C at the O position (C_O) in Aurivillius-phase W2Bi2O9 in Pbcn (8d: 0.25, 0.01, 0.41) was studied in r²SCAN with HSE06 band edges (remark: further charges may be stable), where its ε(+4/-2) − Ev equals 2.55 eV and its Ec − ε(+4/-2) equals 1.02 eV.
Within r2SCAN meta-GGA, Na2CdF4 in Pbam is found to have a me* of 0.57 m₀.
Experimentally, ZrSiTe (P4/nmm) has a volume of 21.66 Å³/atom (295 K, diffraction). Within r²SCAN+D3(BJ), ZrSiTe in P4/nmm is found to have a cell volume per atom of 22.3 A^3/atom.
Within HSE03, monoclinic SnPb3S4 in C2/m ((001) plane strained biaxially by -1.5%) (remark: doubtful: the gap is so narrow that the bands may be crossed or inverted) is found to have a calculated minimum vertical band gap of 0.287 eV.
Within r2SCAN meta-GGA, IrAl7 in Cmmm (remark: without LO-TO splitting) is found to have a highest phonon wavenumber at q = 0 (without LO–TO splitting) of 385 cm^-1.
Within r2SCAN meta-GGA, a neutral O vacancy (V_O) in perovskite IrSrO3 (Wyckoff position 8d at (0.21, 0.54, 0.71), in the O-rich limit) is found to have a defect formation energy of 3.43 eV.
Within r2SCAN meta-GGA, orthorhombic Al4BaO7 in Pnma is found to have a convex hull distance ΔE_hull of 17 meV/atom, a cohesive energy per atom of 6.33 eV/atom and a crystallographic density Dx of 3.63 g/cc.
BaZn3Si in P4/nmm was studied in DFT (PBEsol) (remark: without LO-TO splitting), where its highest phonon wavenumber at q = 0 (without LO–TO splitting) equals 278 cm^-1.
NiAl(110) on Ca-ended CaTiO3(010) (orthorhombic perovskite structure) was studied in r²SCAN+rVV10 with HSE06 band edges, where its n-type Schottky barrier equals 0.440 eV.
Within r2SCAN meta-GGA, Cd4Zn3S6Se in R3m (+1% biaxial strain in the (0001) plane) (remark: without LO-TO splitting) is found to have a highest phonon wavenumber at q = 0 (without LO–TO splitting) of 331 cm^-1.
Within r²SCAN + SOC, monoclinic HgAg2SiTeS3 in Cm (remark: The undoped crystal's own electrons and holes change the coefficient by 10 μV/K or more up to 10¹⁸ per cm³ at 600 K and up to 10¹⁹ at 900 K, and the second set's often at heavier doping and lower temperature too. Those values, of which some even have their sign reversed, hang on the gap, and on giving electrons and holes the same relaxation time. r2SCAN usually makes a gap too narrow. HSE06 gives these bands a gap of 1.09 eV) is found to have a relaxation-time-normalized conductivity at room temperature (undoped, third-highest principal value) of 3.1e-05 ×10¹⁸ per Ω m s, a relaxation-time-normalized conductivity at 600 K (undoped, third-highest principal value) of 0.018 ×10¹⁸ per Ω m s and a relaxation-time-normalized conductivity at 900 K (undoped, third-highest principal value) of 0.18 ×10¹⁸ per Ω m s.
Within r2SCAN meta-GGA, orthorhombic Au5K5Rb2O2 in Immm is found to have a convex hull distance ΔE_hull of 27 meV/atom, a cohesive energy per atom of 2.71 eV/atom, a crystallographic density Dx of 5.71 g/cc and a formation energy E_f calculated with spin–orbit coupling (SOC) of -0.639 eV/atom.
The interchange of one P atom and one Zn atom in β-zinc diphosphide (charge: 0) was studied in r2SCAN meta-GGA, where its energy cost of swapping two nearby atoms equals 2.70 eV.
orthorhombic CuRb3Ge4 in Pmmn was studied in r2SCAN meta-GGA, where its convex hull distance ΔE_hull equals 0.0 meV/atom, its cohesive energy per atom equals 2.94 eV/atom and its crystallographic density Dx equals 3.96 g/cc.
Within r2SCAN meta-GGA, rhombohedral Sc7BCl12 in R3 (absolute temperature 300 K) is found to have a median phonon mean free path for heat conduction of 30 nm, a median group velocity of heat-carrying phonons of 2.6 km/s and a κ-weighted median phonon relaxation time of 11 ps.
Within r2SCAN meta-GGA, tetragonal Zn3Rh2 in P4/m is found to have an enthalpy of formation of -0.44 eV/atom.
Ga2GeTe in Pmn21 was studied in r²SCAN+rVV10, where its G-modulus equals 32 GPa and its Young's modulus E equals 80 GPa.
Within r2SCAN meta-GGA, pyrochlore cadmium pyrotantalate is found to have an εs of 119.0.
Within EAM (force field), monoclinic Ni3Pt5Fe2 in C2/m (-2% uniaxial deformation along [010]) is found to have an elastic strain energy of 1.132 meV/atom and a tension-positive uniaxial stress of -1.391 GPa.
orthorhombic Mo15V in Cmmm was studied in r2SCAN meta-GGA, where its resistivity × MFP, worst axis equals 7.54 ×10⁻¹⁶ Ω m².
orthorhombic Bi2MgCaBa in Cmc21 was studied in GW (G0W0 from r²SCAN), where its calculated minimum vertical gap between the valence and conduction bands equals 1.20 eV, its quasi-particle pole strength at the valence band top equals 0.77, its Z_CBM equals 0.77, its calculated fundamental gap including spin–orbit effects equals 0.54 eV and its calculated direct gap Eg,dir with spin-orbit coupling included equals 0.86 eV.
Experiment gives SiO2 (P3221) a volume of 12.56 Å³/atom (diffraction). SiO2 in P21 was studied in BKS (force field), where its cell volume per atom equals 14.8 A^3/atom.
tetragonal Pd6TaSc in P4/mmm was studied in r2SCAN meta-GGA, where its density of states at the Fermi level equals 0.24 per eV per atom.
Within r2SCAN meta-GGA, Ca3RhAg2 in Cmmm is found to have an unscreened plasma frequency of 4.18 eV, an rms band velocity at the Fermi level of 6.29 ×10⁵ m/s, a λ × ρ0 of 19.0 ×10⁻¹⁶ Ω m², a lowest Drude plasma frequency of 4.08 eV, a ħω_p (max) of 4.28 eV and a ρλ product along the best axis of 17.9 ×10⁻¹⁶ Ω m².
Within r2SCAN meta-GGA, Ta4WIr5 in P4/mmm is found to have a ⟨V_Bader⟩(Ta) of 12.8 Å³, a ⟨V_Bader⟩(W) of 13.2 Å³ and a ⟨V_Bader⟩(Ir) of 18.4 Å³.
tetragonal Ga2Ir4SrGe4 in I-42m was studied in r2SCAN meta-GGA, where its DOS at EF with SOC equals 0.016 per eV per atom.
Within rVV10, triclinic C12H4F4Cl2O2 in P-1 (remark: doubtful) is found to have a me* of 2.05 m₀.
Within r2SCAN meta-GGA, a (001)-oriented orthorhombic Sn2Al2Ba3 surface in Immm (terminated by Ba over Sn) is found to have a work function Φ of 1.76 eV.
Within r2SCAN meta-GGA, orthorhombic Zn5Hf in Cmmm is found to have an electric field gradient Vzz at Hf of 3.90 ×10²¹ V/m², a hafnium electric field gradient (EFG) asymmetry parameter of 0.06, a Hf quadrupolar coupling magnitude of 317 MHz and a highest ν_NQR(Hf) of 68.0 MHz.
cubic CmAg5 in F-43m was studied in r2SCAN meta-GGA, where its abs(ms) on Cm (SOC) equals 6.92 Bohr magnetons and its total spin moment M_spin with spin–orbit coupling (SOC) equals 7.72 μB per formula unit.
Within r²SCAN+U, orthorhombic Ni2O7S in Pmn21 is found to have a me* of 5.70 m₀.
rhombohedral Ti8C5 in R-3m was studied in r2SCAN meta-GGA, where its vibrational free energy F_vib at T = 50 K equals 74 meV/atom, its vibrational free energy F_vib at T = 100 K equals 73 meV/atom, its vibrational free energy F_vib at T = 200 K equals 68 meV/atom, its vibrational free energy F_vib at T = 298 K equals 55 meV/atom, its vibrational free energy F_vib at T = 600 K equals -18 meV/atom and its vibrational free energy F_vib at T = 1000 K equals -169 meV/atom.